Rb3NaPd2As2 (Pm) by r2SCAN+rVV10 → computed energy gap 0.0 eV
Pb3SeTe2 (Cmmm, orthorhombic), pressure: 4 GPa by HSE06 → computed energy gap 0.0 eV
TlMnF3 (Pm-3m), +1% uniaxial strain along [001] by HSE06 → computed energy gap 4.3 eV
stannite Cu2HgSnTe4, -1.5% equibiaxial strain in (100) by PBE0 → computed energy gap 0.9 eV
Y3Fe5O12 (Ia-3d, cubic) by r2SCAN+U → computed energy gap 2.2 eV [measured: band gap 3.0 eV]
LaYO2Te (I4mm), -2.4% biaxial strain in the (001) plane by r2SCAN+rVV10 → computed energy gap 2.0 eV
C12H7FeNO3S3 (P21) by HSE06 → computed energy gap 1.5 eV
ZrNbSi2O7 (C2, monoclinic) by LDA (remark: doubtful: a missing or small moment may come from starting with too little spin, or none) → computed energy gap 0.0 eV
ordered AlP0.25As0.25Sb0.5 (Cm, monoclinic), +1.5% [001] uniaxial strain by GW (G0W0 from r2SCAN) → computed energy gap 1.6 eV
LiGaF4 (Cmmm, orthorhombic) by HSE06 → computed energy gap 8.2 eV
Ba2SrS3 (P-3m1, trigonal) by HSE06 → computed energy gap 3.1 eV
Co2PdPt (Cmmm, orthorhombic) by HSE06 → computed energy gap 0.0 eV
Sc5GeSeS4 (C2/m, monoclinic), +3.6% biaxial strain in (010), no Poisson relaxation by HSE06 → computed energy gap 0.0 eV
LaNi3Au2 (P6/mmm, hexagonal) by r²SCAN → computed energy gap 0.0 eV
ZrSnTe4 (Cmc21, orthorhombic) by HSE06+D3 → computed energy gap 0.4 eV
CaPdSn (P4/nmm), on the lattice of CaNiSn by PBEsol+SOC → computed energy gap 0.0 eV
InGa3Al2N6 (Cm, monoclinic) by HISS+SOC → computed energy gap 3.8 eV
Pb3CdSe2Te2 (R-3m) by HSE03 → computed energy gap 0.9 eV
Li2ThBr6 (P-31m, trigonal) by HSE06 → computed energy gap 5.3 eV
CuPt-type In0.5Ga0.5P by HSE06 → computed energy gap 1.5 eV [measured: band gap 1.85 eV (CuPt-ordered, 298 K, ordered alloy, smallest gap observed)]
ordered Y2BiAs0.5P0.5 (P2/m, monoclinic) by HSE06 → computed energy gap 0.0 eV
W2SeSTe2 (P1) by HSE06+D3(BJ) → computed energy gap 1.2 eV
Cs2NaSmCl6 (Fm-3m) by HSE06 (remark: 4f levels left out) → computed energy gap 6.4 eV [measured: Cs2NaSmCl6 (Fm-3m): optical gap 4.71 eV (nanostructure, UV-vis absorption)]
Y2O3 (Pbcn, orthorhombic), pressure: 20 GPa by MS1 → computed energy gap 5.0 eV [measured: Y2O3 (cubic, Ia-3) at ambient pressure: band gap 5.6 eV]